Compound & Space group & System & Method & Remark & Result & expt. \\
\hline
HfNiGe & #62 & - & DFT (r2SCAN) & - & net magnetic moment μ 0.00 μB per atom & - \\
HgCd3GeTe6 & #5 & - & hybrid DFT (HSE06) & - & net magnetic moment μ 0.00 μB per atom & - \\
PbAs2O6 & #193 & - & DFT (r2SCAN) & - & average volume of lead atoms by Bader partitioning 22.2 Å³; average volume of arsenic atoms by Bader partitioning 6.0 Å³; average volume of oxygen atoms by Bader partitioning 13.4 Å³ & - \\
Ti5Te & #65 & - & DFT (r2SCAN) & - & logarithmic derivative of the magnetic moment with respect to volume 2.54; bulk modulus B 107 GPa & - \\
La8AgSn2 & #12 & - & DFT (r2SCAN) & - & resistivity × MFP, worst axis 45.7 ×10⁻¹⁶ Ω m² & - \\
AgAu2Ge2Si3P6(101) surface & #121 & - & DFT (r2SCAN) & may be polar & surface energy γ 0.97 J m-2 & - \\
Ba2BiIrO6 & #2 & - & DFT (r2SCAN) & has imaginary modes; may be too low, without LO-TO splitting & phonon cutoff frequency 691 1/cm & - \\
Pb2Se5 & #1 & - & r2SCAN+rVV10 & - & B/G 1.86; P-wave velocity VP 2.73 km/s; shear-wave speed cs 1.53 km/s; mean acoustic wave velocity 1.70 km/s; Debye temperature TD 168 K; κL,min 0.35 W/(m K) & - \\
Ga(PHS3)(SH) & P1 & - & r2SCAN+rVV10 & - & E_hull 87 meV per atom; E_coh 3.26 eV atom⁻¹; mass per unit volume 2.34 g/cm³ & - \\
amorphous Zn76In24 oxide & - & - & r2SCAN+rVV10 & a learned potential made the glass & average Z*(In) 3.18 e; average Z*(O) -2.11 e; average Z*(Zn) 2.11 e & - \\
Ba4IrCuZn2 & #187 & - & r2SCAN+rVV10 & - & mean atoms-in-molecules (AIM) charge on Ba 0.79 e; mean atoms-in-molecules (AIM) charge on Ir -1.58 e; mean atoms-in-molecules (AIM) charge on Cu -0.84 e; mean atoms-in-molecules (AIM) charge on Zn -0.37 e & - \\
Im-3m Nb(111) on I41/a BaMoO4(001) & - & - & r2SCAN+rVV10 with HSE06 band edges & this method failed a lab check: a barrier's change between two metals on one substrate & n-type Schottky barrier height 0.65 eV; p-type Schottky barrier height 4.87 eV & - \\
Y2O3 & - & Al migration by the interstitial mechanism, bixbyite, charge +3 & CCSD(T) embedded in RPA+ & this method missed its lab check & activation energy for 3D migration 1.88 eV & - \\
HfRuIrAl & #216 & holes & r2SCAN with spin–orbit coupling & The undoped crystal's own electrons and holes change the coefficient by 10 μV/K or more up to 10¹⁹ per cm³ at 300 K, up to 10¹⁹ at 600 K and up to 10²⁰ at 900 K, and the second set's often at heavier doping and lower temperature too. Those values, of which some even have their sign reversed, hang on the gap, and on giving electrons and holes the same relaxation time. HSE06 gives these bands a gap of 0.49 eV & thermoelectric power at 900 K and a carrier density of 1e+18 cm⁻³ -18 μV K⁻¹; thermoelectric power at 900 K and a carrier density of 1e+19 cm⁻³ -4 μV K⁻¹; thermoelectric power at 900 K and a carrier density of 1e+20 cm⁻³ 90 μV K⁻¹ & - \\
cubic SnO2 & #205 & -0.5% uniaxial strain along [111] & rigid-ion Morse (force field) & - & lowest optical phonon frequency at Γ (imaginary shown as negative) 127.1 1/cm & - \\
BiFe2ScO6 & #146 & at 600 K & r2SCAN+U & - & κ_lat 2.4 W/(m K); lattice thermal conductivity without isotope scattering 2.4 W/(m K); lattice thermal conductivity at a crystallite size of 100 nm 2.0 W/(m K); thermal diffusivity α (lattice only) 0.71 mm²/s; volumetric specific heat at constant volume 3.34 MJ/(m³ K); Cv-weighted anharmonic phonon linewidth as % of frequency 7.5 & - \\
Pb5ZnGa6S15 & #40 & - & r2SCAN with spin–orbit coupling & - & magnitude of the valence-band spin splitting 1 meV; spin splitting ΔCB 160 meV & - \\
Na4MgF6 & #167 & - & DFT (r2SCAN) & - & mean atoms-in-molecules (AIM) charge on Na 0.90 e; mean atoms-in-molecules (AIM) charge on Mg 1.77 e; mean atoms-in-molecules (AIM) charge on F -0.90 e & - \\
full-Heusler Co2FeGa & - & - & r2SCAN+DMFT at 600 K with a fixed double counting & - & light transmittance τv (metal film, thickness 10 nm, DMFT) 24 %; calculated paramagnetic-state gap in the dynamical mean-field theory calculation of optical properties 0.0 eV; optical spectral weight ratio SW_DMFT/SW_band (0.5 eV cutoff) 55 %; α(5000 nm) from DMFT 19.8 per μm; DMFT reflectance at 5000 nm 78 %; solar absorptance αs of a planar surface (DMFT) 38.4 % & band gap 0 eV (metallic, no gap) \\
bcc Mo & - & -0.8% biaxial strain in the (111) plane & PET-OMAD-S (machine-learned potential) & - & volume per atom 15.2 Å^3/atom & unstrained Mo (Im-3m): volume 15.59 Å³/atom (diffraction) \\
CaAl2O4 & #11 & - & DFT (r2SCAN) & - & Δa/a0 in percent at a ΔV/V0 of 1% 0.27; percentage b-axis strain at 1% volumetric strain 0.36; Δc/c0 in percent at a ΔV/V0 of 1% 0.36 & - \\
Re(0001) on a bixbyite-type In2O3(110) substrate & - & - & r2SCAN+rVV10 with HSE06 band edges & - & n-type Schottky barrier height -0.214 eV & - \\
CaAl3Ge & #107 & - & DFT (r2SCAN) & - & Al 3p electron count per atom (filled states) 2.3; Al 3p-band center vs. EF (occupied states) -3.96 eV; Ge 4s electron count per atom (filled states) 1.4; Ge 4s-band center vs. EF (occupied states) -9.11 eV; Ge 4p electron count per atom (filled states) 3.3; Ge 4p-band center vs. EF (occupied states) -3.74 eV & - \\
Hf3Ir2AuAl3 & #189 & - & DFT (r2SCAN) & - & Vzz(Al) 2.17 ×10²¹ V/m²; asymmetry parameter of the electric field gradient at Al 0.75 & - \\